Simulation summary

GFN1-xTB (tight binding) gives alpha-Ti (P63/mmc) (+1.6% biaxial strain in the (0001) plane, other dimensions held) (remark: without LO-TO splitting) a top zone-centre optical mode of 293 1/cm.

SevenNet-l3i5 (machine-learned potential) predicts that infinite-layer CaCuO₂ (remark: without LO-TO splitting) has a top zone-centre optical mode of 562 1/cm. When CaCuO2 (infinite-layer, P4/mmm) is measured, the highest zone-centre phonon is 573 cm⁻¹ (film, 300 K, infrared reflectivity).